First-principles data

Compound	Symmetry	Case	experiment	Theory	Cell volume per atom [Å³ per atom]
NpYBa2O6	C2/m	-	-	r2SCAN+U	16.4
C20H8S2	P21/c	at 4 GPa	C20H8S2 (P21/c) at ambient pressure: volume = 10.75 Å³/atom (173 K, diffraction)	HSE06+D3	9.1
Al3GaP2As2	C2	-	-	GGA-PBEsol	21.6
InZn5Sc6	Immm	-	-	r²SCAN	19.1
Sc4PS3	Cmmm	-	-	r²SCAN	18.0
Ru3Ir	Pmm2	-	-	r²SCAN	13.7
SnS2	Fd-3m	-	-	r²SCAN	23.7
BaCa2P2	P-3m1	-	-	r²SCAN	31.0
Sn4GaAu3Ba2	P-4m2	-	-	r²SCAN	26.4
TbMn4Al8	I4/mmm	-	-	r²SCAN	15.5
BaNa2H4	Cmcm	-	-	r2SCAN+rVV10	16.4
Cu3MgSr2Ge4	P-4m2	-	-	r²SCAN	19.5